Calculated properties

Formula & Symmetry & System & Theory & Remark & Theoretical energy gap [eV] & expt. \\
\hline
Pb2YSbO6 & C2/c & - & G0W0 with spin-orbit coupling & - & 4.10 & - \\
Sc3IrO6 & R-3 & - & r²SCAN & - & 2.46 & - \\
Sr2SiSe4 & Pnma & - & HSE06 & - & 3.44 & - \\
orthorhombic Ag3PdLa4 & No. 25 & - & vdW-DF2 & - & 0.00 & - \\
trigonal ordered La3CuSi0.5Ge0.5Se7 & No. 143 & -3.6% [1-100] uniaxial strain, lateral dimensions fixed & r2SCAN0 & - & 3.26 & - \\
rhombohedral Sn2MgAs2(11-20) & No. 166 & 4.0-Å-thick slab & PBEsol & - & 0.00 & - \\
chalcopyrite BeGeN2 & - & (001) plane strained biaxially by +1.6% & HSE03 & - & 4.10 & unstrained BeGeN2 (Pmc21): band gap 4.9 eV (powder, diffuse reflectance) \\
AuCu3-type Pt3Tm & - & - & r²SCAN & 4f levels left out & 0.00 & - \\
rhombohedral Pb3Te4 & No. 166 & - & LDA & - & 0.00 & - \\
Hf4BO3 & Pm-3m & - & r²SCAN & - & 0.00 & - \\
tetragonal SnAgBaNaSe4(1 0 0) & No. 82 & 14.8-Å-thick slab & optB88-vdW & - & 1.12 & - \\
PtCo2 & Fd-3m & spins parallel & vdW-DF2 & - & 0.00 & - \\
Y2O2(CN2) & P-3m1 & - & HSE06 & - & 5.20 & - \\
arsenopyrite-type IrN2 & - & (100) plane strained biaxially by -1.5% & HSEsol & - & 1.09 & - \\
tetragonal SnZn2Hf & No. 123 & - & r²SCAN & - & 0.00 & - \\
tetragonal Ga10PdY2 & No. 139 & - & r²SCAN & - & 0.00 & - \\
rhombohedral Sn2GaPd4Ca & No. 166 & - & r²SCAN & - & 0.00 & - \\
orthorhombic AlNi2Gd2 & No. 71 & - & r²SCAN & - & 0.00 & - \\
KAgF2 & P63/mmc & - & GW (G₀W₀@HSE06) & - & 5.22 & - \\
tetragonal Ta5Ge3 & No. 140 & - & r²SCAN & - & 0.00 & band gap 0 eV (α, metallic, no gap) \\
hexagonal AuCuCa2P2 & No. 187 & - & r²SCAN & - & 0.00 & - \\
YZrIn & P63/mmc & - & HSE06 & - & 0.00 & - \\
rhombohedral CoCl2O8 & No. 148 & - & HSE06 & - & 4.91 & - \\
tetragonal ReSm2O5 & No. 85 & - & HSE06 & 4f levels left out & 2.02 & - \\